Compound; Symmetry; Case; Theory; Remark; Electron band mass [m0]; lab value
Na₂SrHgBr₆; R3, rhombohedral; -; r2SCAN+rVV10; -; 0.76; -
Ba2ZnSbN; P21/m; -; r2SCAN+rVV10; -; 0.80; -
CaAl₂Te₄; I422, tetragonal; -; PBEsol+D3(BJ); -; 0.25; -
KCd2AtO6; R3; -; r²SCAN; -; 0.39; -
C₁₆H₈Br₂O₄; C2/c, monoclinic; -; r2SCAN+rVV10; -; 3.70; -
Be₂SnZn₂S₅; Imm2, orthorhombic; -; MGGAC; -; 0.39; -
AgZrGe₂O₇; C2, monoclinic; -; r²SCAN; -; 8.80; -
scheelite-type yttrium arsenate; I4₁/a, tetragonal; -; mBJ; -; 1.10; -
ordered LiBr₀.₅I₀.₅; Cm, monoclinic; -; r²SCAN; -; 0.39; -
Ga₄Al₃Sb₄As₃; Imm2, orthorhombic; -; PBEsol; -; 0.04; -
K2PCl5; I4mm; -; r2SCAN+rVV10; -; 0.69; -
Rb₂SnIBr₅; I4mm, tetragonal; -; r2SCAN+rVV10; -; 0.32; -
bismuth metasilicate (Bi₂SiO₅); Pnma, orthorhombic; -; r²SCAN; -; 1.20; -
Mg₂CdZnO₄; R3m, rhombohedral; -; r2SCAN+D3(BJ); -; 0.30; -
RbSeO2F; P21/m; +1.6% biaxial strain in the (001) plane; TASK; doubtful; 1.52; -
wurtzite indium phosphide; P6₃mc, hexagonal; [0001]–[11̄00] shear strain: +0.75%; OFR2; -; 0.07; InP (P63mc): electron mass 0.078 m_e (nanostructure, along c, magneto-photoluminescence up to 29 T)